Formula	Symmetry	Case	Method	Result	lab value
Zn3SeTe2	Imm2	-	MACE-MPA-0 (machine-learned potential)	V/N 27.6 A^3/atom	-
hexagonal InTi2B2	P63/mmc	-	r²SCAN	ρ 5.98 g cm⁻³; energy above the convex hull of competing phases -26 meV atom⁻¹; crystal binding energy relative to isolated atoms 5.63 eV per atom; D(E_F) 0.30 per eV per atom	-
monoclinic (CH4O)(Cl2)	P21	-	r²SCAN	V/N 15.7 A^3/atom	-
CsLu3O5	Pmmm	-	HSE	computed band-gap energy 5.42 eV	-
MoO3	Pm-3m	neutral Cu interstitial, 32-atom cell	GGA-PBEsol	electronic density of states near the Fermi level (within about 0.4 eV) 0.255 states/eV per atom	-
NbS2 (niobium disulfide)	-	2D slab, two layers, parallel, S over S	r²SCAN	electronic density of states near the Fermi level (within about 0.2 eV) 0.827 states/eV per atom	-
tetragonal Cr2TlKF6	I422	-	r2SCAN+U	ρ 5.10 g cm⁻³; energy above the convex hull of competing phases 38 meV atom⁻¹	-
rhombohedral MgSiN2 (magnesium silicon nitride)	R-3m	-	GGA-PBEsol	lowest Γ-point phonon frequency excluding acoustic modes (imaginary reported as negative) 283.6 cm⁻¹; orientation-averaged phonon thermal conductivity at room temperature 40.59 W m⁻¹ K⁻¹; κ_L perpendicular to c at room temperature 43.57 W m⁻¹ K⁻¹; c-axis κ_lat at room temperature 34.62 W m⁻¹ K⁻¹; direction-averaged lattice contribution to the thermal conductivity at room temperature with every element isotopically pure 43.52 W m⁻¹ K⁻¹	MgSiN2 (Pna21): thermal conductivity 23 W/(m K) (ceramic, 300 K), thermal conductivity 23 W/(m K) (polycrystal, 300 K)
AlB2-type molybdenum diboride	-	at 12 GPa	GGA-PBE	V/N 8.5 A^3/atom	MoB2 (P6/mmm) at ambient pressure: volume 8.14 Å³/atom (diffraction)
orthorhombic Zr2ScSi6	Cmcm	-	r²SCAN	V/N 16.8 A^3/atom	-
magnesium aluminate spinel	-	-	DFT-LDA	computed band-gap energy 5.24 eV	-
monoclinic CsGeBr2Cl	Cm	-	r2SCAN+rVV10	computed band-gap energy 1.34 eV	-
NaMn2SbO6	C2/m	-	r²SCAN	highest magnetic moment on any atom 3.26 Bohr magnetons; saturation magnetic polarisation J_s 0.00 T; energy advantage of parallel spin alignment over the best alternative arrangement -37 meV per magnetic atom	-
cubic InLi	Fd-3m	-	PET-OMAD-S (machine-learned potential)	lowest Γ-point phonon frequency excluding acoustic modes (imaginary reported as negative) 131.5 cm⁻¹	-
trigonal PbTl4O3	P3m1	-	r²SCAN	minimum eigenvalue of the hole effective-mass tensor 1.17 mₑ; hole effective mass in the heaviest direction 1.73 mₑ; m*_DOS,h 7.94 mₑ; splitting between the top two valence bands at the VBM 0.75 eV; minimum energy spacing between the highest and second-highest valence bands near the band edge 0.59 eV; energy separation between the VBM and the opposite-spin valence band edge 0.00 eV	-
cubic MoW2Ta	F-43m	-	PET-OMAD-S (machine-learned potential)	lowest Γ-point phonon frequency excluding acoustic modes (imaginary reported as negative) 165.0 cm⁻¹	-
tetragonal LuOI (lutetium oxyiodide)	P4/nmm	-	optB86b-vdW	V/N 22.6 A^3/atom	volume 22.80 Å³/atom (293 K, diffraction)
monoclinic TiU2O6	C2/c	-	r²SCAN	V/N 12.6 A^3/atom	-
LuCu2	I4/mmm	-	r²SCAN	ρ 10.28 g cm⁻³; energy above the convex hull of competing phases 60 meV atom⁻¹; crystal binding energy relative to isolated atoms 4.24 eV per atom; D(E_F) 0.34 per eV per atom	-
Lu5Ta3O6N6	P1	-	HSE	V/N 13.2 A^3/atom	-
orthorhombic AuNaSb	Cmcm	-	r²SCAN	ρ 7.41 g cm⁻³; energy above the convex hull of competing phases 44 meV atom⁻¹; crystal binding energy relative to isolated atoms 2.73 eV per atom; D(E_F) 0.14 per eV per atom	-
ScAuGe	P63mc	-4.5% biaxial strain in the (0001) plane	GGA-PBEsol	V/N 17.3 A^3/atom	unstrained ScAuGe (P63mc): volume 18.34 Å³/atom (diffraction)
orthorhombic AtO3H	P212121	-	r2SCAN+D4	V/N 11.0 A^3/atom	-
orthorhombic OsUBaO7	Cmcm	-	r2SCAN+rVV10	ΔE_f -2.45 eV per atom	-
tetragonal Os2PaSi2	I4/mmm	-	r²SCAN	ρ 13.33 g cm⁻³; energy above the convex hull of competing phases -38 meV atom⁻¹; crystal binding energy relative to isolated atoms 7.15 eV per atom; D(E_F) 0.55 per eV per atom	-
orthorhombic Cu3LiK2S4	C222	-	r²SCAN	V/N 19.3 A^3/atom	-
B2 AgMg	-	+3% biaxial strain in the (001) plane	PBE+D3(BJ)	basal-plane ρλ 9.079 10⁻¹⁶ Ω m²; ρ × λ parallel to the c axis 9.043 10⁻¹⁶ Ω m²; strain-induced change in total energy 7.732 meV atom⁻¹	-
tetragonal MnNa2SiSe4	I-4	-	r²SCAN	magnetic moment per atom 0.00 μB/atom	-
hexagonal IrB (iridium monoboride)	P63/mmc	-	GGA-PBE	ρ 15.96 g cm⁻³; crystal binding energy relative to isolated atoms 6.99 eV per atom; D(E_F) 0.14 per eV per atom	-
zinc-blende ZnTe	-	-	optB86b-vdW	V/N 28.7 A^3/atom	volume 28.08 Å³/atom (diffraction)
wurtzite aluminum arsenide	-	-	MACE-MPA-0+D3(BJ) (machine-learned potential)	elastic constant C44 27.53 GPa	-
NiB	Cmcm	-2.4% biaxial strain in the (100) plane	GGA-PBEsol	distance from boron to the furthest atom in its first coordination sphere 1.752 Å; lattice strain perpendicular to the (100) planes 2.845 %	-